Calculated properties

CaB2S4 (R3c)
functional: r2SCAN
formation energy: -1.02 eV per atom

SnPb5Na2 (P4/mmm)
functional: r²SCAN+rVV10
formation energy: -0.14 eV per atom

Bi3Pd3Cs (P63/m)
functional: r²SCAN+rVV10
formation energy: -0.29 eV per atom

cubic perovskite ZnAgF3
functional: HSE06
formation energy: -1.91 eV per atom

Fe2LiO3 (P-1)
functional: r²SCAN+U
formation energy: -1.74 eV per atom

InAl2AsSb2 (I-4m2)
functional: PW91
formation energy: -0.24 eV per atom

NbTaLi2Se4 (P-6m2)
functional: r²SCAN+rVV10
formation energy: -1.17 eV per atom

Na2GeB2O6 (R-3m)
functional: r2SCAN
formation energy: -2.22 eV per atom

Nb2LiSe4 (P-3m1)
functional: r2SCAN
formation energy: -1.12 eV per atom

potassium tetrachlorogallate (KGaCl4) (Pnna)
functional: r2SCAN
formation energy: -1.74 eV per atom

Ni2Y5Si7 (Amm2)
functional: r2SCAN
formation energy: -0.82 eV per atom

CaIn5N2 (R-3m)
functional: r²SCAN+rVV10
formation energy: -0.36 eV per atom

MnNaKI4 (P-4)
functional: r2SCAN
formation energy: -1.24 eV per atom

cesium platinide (Cs2Pt) (P63/mmc)
functional: HSE06
formation energy: 0.01 eV per atom

β1-trinickel silicide
functional: AM05
formation energy: -0.55 eV per atom
experimental value: formation enthalpy = -35.5 kcal/mol (β', cubic)

double perovskite ReNiCa2O6
functional: r2SCAN
formation energy: -2.34 eV per atom

NaMgNiH6 (F-43m)
functional: r2SCAN
formation energy: -0.16 eV per atom

CdHgO2 (C2/m)
functional: r²SCAN+D4
formation energy: -0.89 eV per atom

Bi3NaO4I2 (Cm)
functional: HSE06
formation energy: -1.16 eV per atom

MnZrH3 (Cmcm)
functional: PBE
formation energy: -0.31 eV per atom

rubidium dititanate (Rb2Ti2O5) (C2/m)
functional: r2SCAN
formation energy: -2.90 eV per atom

CuRuW2 (I4/mmm)
functional: r2SCAN
formation energy: 0.26 eV per atom

Al3Ca4Si3 (P-3m1)
functional: r2SCAN
formation energy: -0.39 eV per atom

ThPtBa2O6 (Fm-3m)
functional: HSE06
formation energy: -2.54 eV per atom

AlB2-type calcium diboride
functional: PBE
formation energy: -0.14 eV per atom

B2 CuY
functional: AM05
formation energy: -0.17 eV per atom
experimental value: formation enthalpy = -0.2 eV/atom

BaHI (P4/nmm)
functional: r2SCAN
formation energy: -1.45 eV per atom

AuKS (Cmcm)
functional: HSE06
formation energy: -0.83 eV per atom

Lu2YHfN4 (P4/mmm)
functional: r2SCAN
formation energy: -2.01 eV per atom

Ca6TlCl13 (R-3)
functional: r2SCAN
formation energy: -2.51 eV per atom

V2ZrH6 (I4/mmm)
functional: r2SCAN
formation energy: -0.39 eV per atom

PdTl2SiS4 (I4/mcm)
functional: r²SCAN+rVV10
formation energy: -0.62 eV per atom